BaB2S4 (space group No. 125)
functional: r²SCAN
volume: 21.5 Å³ per atom
experimental value: BaB2S4 (Cc): volume 20.99 Å³/atom (diffraction)